r²SCAN run on Mg₄AsPN₆ in Cm, monoclinic finished: average high-frequency dielectric constant = 4.178, direction-averaged n(0) = 2.044
r²SCAN run on Li₂CuPdO₄ in P2/m, monoclinic finished: electron effective mass m* = 0.84 mₑ
r2SCAN with HSE06 band edges run on Y₅ScN₆ in C2/m, monoclinic, Zr at the Y position (ZrY), site 4g at 0 0.34 0, in the growth that favours it most (remark: Its formation energy is below zero at every Fermi level, so either the crystal takes up this defect in bulk, or a competing phase that would limit it isn't listed) finished: formation energy with the Fermi level at midgap = -0.84 eV
r²SCAN run on zircon-type HfSiO₄ finished: thermal expansion coefficient along the a axis at 300 K = 2.1 ppm/K, αb (300 K) = 2.1 ppm/K, c-axis CTE at 300 K = 4.3 ppm/K [lab value: linear thermal expansion coefficient 3.1 10⁻⁶/K (in the basal plane, 293 to 1293 K), linear thermal expansion coefficient 4.9 10⁻⁶/K (along c, 293 to 793 K, quoted from Bayer)]